DFT results

tetragonal NbNi4Zn5 (P4/mmm, No. 123) was studied in DFT-r2SCAN, where its calculated bandgap equals 0.00 eV.
Within DFT-PBEsol, orthorhombic BaAg2GeS4 (I222, No. 23) is found to have a calculated bandgap of 0.53 eV. Experiment gives BaAg2GeS4 (tetragonal, I-42m) a band gap of 2.12 eV.
tetragonal LuCuOS (P4/nmm, No. 129) was studied in DFT-HSE06, where its calculated bandgap equals 2.53 eV.
Within SCAN0, cubic InN (F-43m, No. 216) (-1.6% (001) biaxial strain) is found to have a calculated bandgap of 1.42 eV. In the lab, unstrained InN (zincblende, F-43m) shows a band gap of 0.61 eV (direct).
orthorhombic TaIr2 (Cmmm, No. 65) (under uniaxial strain of -4.5% in the [100] direction) was studied in v2-sregTM, where its calculated bandgap equals 0.00 eV.
monoclinic Na2CaHfTe4 (P2/m, No. 10) was studied in revTPSS, where its calculated bandgap equals 0.31 eV.
Within DFT-HSE06, K2IrCl4F2 (C2/m) is found to have a calculated bandgap of 1.57 eV.
Within DFT-r2SCAN, the (110) face of tetragonal ScPt5Zn4 (P4/mmm, No. 123) (8.2 Å thick) is found to have a calculated bandgap of 0.00 eV.
rhombohedral Na4Ce3TbS8 (R-3m, No. 166) was studied in DFT-r2SCAN (remark: 4f levels left out), where its calculated bandgap equals 0.74 eV.
PdPt3Cu2 (P-3m1) was studied in DFT-r2SCAN, where its calculated bandgap equals 0.00 eV.
Within DFT-HSE06, monoclinic NaAlNpO5 (C2/c, No. 15) is found to have a calculated bandgap of 3.74 eV.
Within DFT-HSE06, orthorhombic CsZnScSe3 (Cmcm, No. 63) is found to have a calculated bandgap of 2.59 eV.
monoclinic Sr2AgSbO6 (P21/c, No. 14) was studied in DFT-HSE06, where its calculated bandgap equals 2.50 eV.
Within DFT-r2SCAN, monoclinic Y2BeAlBO7 (P21, No. 4) is found to have a calculated bandgap of 5.73 eV.
Ta3Ir (Pm-3n) was studied in HISS+SOC, where its calculated bandgap equals 0.00 eV. Experiment gives it a band gap of 0 eV (A15, a metal, no gap).
Within DFT-HSE06, orthorhombic Mo3CoNi2Si3 (Imm2, No. 44) is found to have a calculated bandgap of 0.00 eV.
Within HSE03, rhombohedral Sr2La2ZnW2O12 (R-3, No. 148) is found to have a calculated bandgap of 4.49 eV.
hexagonal Ti3Te (P63/mmc, No. 194) was studied in DFT-HSE06, where its calculated bandgap equals 0.00 eV.
Within GW (G₀W₀@r²SCAN), monoclinic MgZnSe2 (Cm, No. 8) is found to have a calculated bandgap of 3.60 eV.
Within DFT-HSE06, TlSe-type InGaTe2 (+2% biaxial (110) strain at constant perpendicular cell length) is found to have a calculated bandgap of 0.37 eV.
Within HSE06+D3, CTe2 (Cmce) is found to have a calculated bandgap of 1.49 eV.
Within SOGGA, SrPtGe3 (I4mm) is found to have a calculated bandgap of 0.00 eV. When SrPtGe3 (I4mm) is measured, the band gap is 0 eV (BaNiSn3 type, a metal, no gap).
Within HSEsol, cubic Cs2NaBiCl6 (Fm-3m, No. 225) is found to have a calculated bandgap of 4.61 eV. As measured, Cs2NaBiCl6 (Fm-3m) has an optical gap of 3.1 eV (powder, diffuse reflectance).
tetragonal Ti2MnRh2AuGa2 (P-4m2, No. 115) was studied in DFT-HSE06, where its calculated bandgap equals 0.00 eV.